1. tetragonal MoAu6Zn (P4/mmm, No. 123): MACE-MPA-0 (machine-learned potential) V/N 17 Å3/atom
2. orthorhombic ordered ZnSe0.75Te0.25 (Pmm2, No. 25): r2SCAN+rVV10 V/N 24 Å3/atom
3. tetragonal YNiSi (I41md, No. 109): DFT-PBEsol V/N 18 Å3/atom
4. hexagonal GdHBr2 (P63/mmc, No. 194): r2SCAN+rVV10 V/N 23 Å3/atom
5. tetragonal Nd4InSbS9 (P43212, No. 96): r2SCAN+D3 V/N 24 Å3/atom; vs measured: volume = 23.53 Å³/atom (293 K, diffraction)
6. monoclinic Ag3SAt (P21, No. 4): r2SCAN+rVV10 V/N 25 Å3/atom
7. cubic Ta3Pd (Pm-3n, No. 223): vdW-DF-cx V/N 17 Å3/atom
8. monoclinic Bi3SbSeTe5 (Cm, No. 8): r2SCAN+D4 V/N 34 Å3/atom
9. orthorhombic TaAu (Cmme, No. 67): SCAN+rVV10 V/N 17 Å3/atom
10. Fe2CoMn3 (P2/m), -1.5% biaxial strain in the (010) plane: DFT-PBEsol V/N 10 Å3/atom
11. Ba2Zn2SiSn (P-6m2): PET-MAD-S 1.6 (machine-learned potential) V/N 29 Å3/atom
12. Mo0.476Nb0.524Si2 (P6222), random alloy: DFT-r2SCAN V/N 14 Å3/atom
13. rhombohedral CuSbSn (R-3m, No. 166): SOGGA11 V/N 24 Å3/atom
14. rhombohedral Bi3GaSe6 (R3m, No. 160): r2SCAN+D3(BJ) V/N 27 Å3/atom
15. B1 hafnium(III) nitride: DFT-r2SCAN V/N 12 Å3/atom; vs measured: volume = 11.53 Å³/atom (diffraction)
16. LaxY1−xNbO4 (x = 0.1) (C2/c, No. 15), substitutionally disordered alloy: DFT-r2SCAN V/N 12 Å3/atom